Computed values

In2 Se1 Te2 (I4_1md, tetragonal)
functional: r2SCAN and r2SCAN+rVV10
remark: signs depend on the cell's orientation
linear EO (Pockels) coefficient r33: -2.60 pm/V
linear EO (Pockels) coefficient r13: 1.79 pm/V
linear EO (Pockels) coefficient r51: 0.33 pm/V

Ba4PdO6 (R-3c), at 300 K
functional: r2SCAN
frequency at 50% cumulative lattice thermal conductivity for 100 nm grains: 61 cm-1
frequency at 90% cumulative lattice thermal conductivity for 100 nm grains: 201 cm-1

C18H6Br2N2O2 (P2_1/c, monoclinic)
functional: r2SCAN+rVV10
nearest-neighbour C–H distance: 1.08 Å
nearest-neighbour C–O distance: 1.21 Å
nearest-neighbour C–N distance: 1.33 Å
closest C–C contact distance: 1.38 Å
nearest-neighbour C–Br distance: 1.90 Å

Co1 Ti2 (I4/mmm, tetragonal)
functional: r2SCAN+SOC
DOS within ~0.2 eV of EF: 0.771 states/eV per atom
maximum atom-resolved spin moment: 1.240 μB
largest absolute orbital contribution to an atom's magnetic moment: 0.038 μB

double perovskite calcium magnesium tungstate, F_O defect, 4e site, x = 0.26, y = 0.72, z = 0.45, in the growth limit that most favours the defect
functional: r2SCAN with HSE06 band edges
remark: further charges may be stable
E_form (EF at midgap): -0.64 eV

delafossite cuprous ferrite (R-3m, rhombohedral)
functional: r2SCAN+U
maximum local spin magnetic moment μ_spin within a sphere: 3.99 μB
lab value: ordered moment 4.4 μB (for Fe, by neutron diffraction)

Br4 Cl2 Cs2 K1 Mo1 (I4/mmm, tetragonal)
functional: MACE-MPA-0+D3(BJ) (machine-learned potential)
remark: doubtful: the cell and its end members may not have kept one structure
enthalpy of mixing ΔH_mix from the Fm-3m end members Cs2KMoBr6 and Cs2KMoCl6: -1.114 meV per atom

Zr2Ni3 (Fdd2), (111) surface, no spin
functional: r2SCAN
surface energy γ: 1.99 J m⁻²

Cl1 K1 S1 Sr1 (R3m, rhombohedral)
functional: r2SCAN
remark: doubtful
harmonic mean of the directional hole effective masses: 1.806 m_e

AgCuCdSnTe4 (I-4)
functional: r2SCAN+rVV10
volumetric mass density: 6.03 g/cc
energy relative to competing phases: 18 meV per atom
cohesive energy Ec: 3.00 eV per atom

Co3 Ni3 O16 Te2 (Cm, monoclinic)
functional: r2SCAN+U
DOS at the Fermi level (SOC included): 0.22 per eV per atom

cubic zinc indium sulfide, temperature: 900, bands: hse06, carriers: holes, doping: 19
functional: r2SCAN's bands fitted to HSE06's (with spin-orbit coupling)
band gap used in the calculation (HSE06 with spin-orbit coupling): 2.37 eV

Al1 C1 Ru1 Y2 (P4/mmm, tetragonal)
functional: r2SCAN
Drude plasma energy ħΩ_p: 3.98 eV
rms band velocity at the Fermi level: 5.18 ×10⁵ m/s
ρλ: 17.2 ×10⁻¹⁶ Ω m²
minimum plasma frequency: 3.66 eV
maximum plasma energy ħω_p: 4.55 eV
electrical resistivity times electron mean free path (ρ·λ) for transport along the best axis: 13.6 ×10⁻¹⁶ Ω m²

CrB-type calcium monosilicide, ε_[100] = -2%, uniaxial
functional: LDA
DOS within ~0.2 eV of EF: 0.485 states/eV per atom
average Fermi velocity: 3.871 10⁵ m/s
strain energy: 2.510 meV per atom
uniaxial stress (+ tensile, − compressive): -1.793 GPa

Bi1 Cu1 O8 W2 (P-1, triclinic), V_Bi defect, growth conditions most conducive to defect formation
functional: r2SCAN with HSE06 band edges
remark: further charges may be stable
formation energy at the VBM for charge state -2: 2.52 eV
formation energy at the VBM for charge state -3: 3.11 eV

cubic iron disulfide
functional: OFR2
unit cell dimension a: 5.380 Å
lab value: a = 5.41 Å (pyrite)